Calculated properties

compound, symmetry, case, theory, result, experiment
Ge, -, -, PBE0, elastic constant C33 130 GPa; elastic constant C44 69.7 GPa; elastic constant C66 69.7 GPa, "C44 67.3 GPa (single crystal, 298 K)"
RhAg₄, I4/m, -, HSE, elastic constant C33 141.9 GPa; elastic constant C44 56.53 GPa; highest zone-centre vibration of the computed cell 167.3 cm⁻¹; Poisson's ratio (Hill average) 0.347; longitudinal speed of sound in a polycrystal 3.928 km/s; transverse speed of sound in a polycrystal 1.901 km/s, -
W, -, -, BLYP, elastic constant C33 469 GPa; elastic constant C44 119 GPa; elastic constant C66 119 GPa, "C44 160.83 GPa (cubic, single crystal, 297 K)"
CaCu₂InS₄, I4̄2m, -, HSE, elastic constant C33 77.68 GPa; elastic constant C44 18.37 GPa; Poisson's ratio (Hill average) 0.326; longitudinal speed of sound in a polycrystal 4.736 km/s; transverse speed of sound in a polycrystal 2.406 km/s; elastic Debye temperature 295.6 K, -
Bi₂O₂Se, I4/mmm, 5 GPa, GGA-PBEsol, elastic constant C33 159.2 GPa; elastic constant C44 34.96 GPa; Poisson's ratio (Hill average) 0.315; longitudinal speed of sound in a polycrystal 4.150 km/s; transverse speed of sound in a polycrystal 2.157 km/s; elastic Debye temperature 277.8 K, "Bi2O2Se (I4/mmm) at ambient pressure: Poisson's ratio 0.36, longitudinal speed of sound 3541 m/s, transverse speed of sound 1637 m/s, or 1.637 km/s"
CBrN, R3m, cell parameters taken from CIN, r2SCAN+D3(BJ), elastic constant C33 32.93 GPa; elastic constant C44 1.62 GPa; Poisson's ratio (Hill average) 0.136, -
gray As, R-3m, -, MS2, elastic constant C33 42.9 GPa; elastic constant C44 55.8 GPa; elastic constant C66 50.8 GPa, "C33 58.7 GPa (single crystal, ultrasonic pulse echo), C44 22.57 GPa (295 K, quoted from Pace et al.), C66 50 GPa (single crystal, ultrasonic pulse echo)"
YNi₂B₂C, I4/mmm, -, PBE+D3, elastic constant C33 284 GPa; elastic constant C44 63.9 GPa; elastic constant C66 139 GPa, "C33 261 GPa (single crystal, 300 K, resonant ultrasound spectroscopy), C44 64.4 GPa (300 K, ultrasound), C66 142 GPa (single crystal, 300 K, resonant ultrasound spectroscopy)"
CoPd5Si3, I-4m2, -, r²SCAN, elastic constant C33 292.7 GPa; elastic constant C44 43.35 GPa; Poisson's ratio (Hill average) 0.358; longitudinal speed of sound in a polycrystal 5.488 km/s; transverse speed of sound in a polycrystal 2.578 km/s; elastic Debye temperature 352.9 K, -
Mg10Si3O14(OH)4, Pnn2, -, vdW-DF-cx, elastic constant C33 268 GPa; elastic constant C44 86.3 GPa; elastic constant C66 85.9 GPa, -
ordered GaP₀.₆As₀.₄, I4̄m2, -, GGA-PBEsol, elastic constant C33 124.0 GPa; elastic constant C44 62.25 GPa; Poisson's ratio (Hill average) 0.242; Vickers hardness (empirical estimate) 7.399 GPa; longitudinal speed of sound in a polycrystal 5.557 km/s; transverse speed of sound in a polycrystal 3.243 km/s, -
Lu₂MoO₆, I4̄2m, -, GGA-PBEsol, elastic constant C33 229.5 GPa; elastic constant C44 38.60 GPa; Poisson's ratio (Hill average) 0.353; longitudinal speed of sound in a polycrystal 5.199 km/s; transverse speed of sound in a polycrystal 2.477 km/s; elastic Debye temperature 349.8 K, -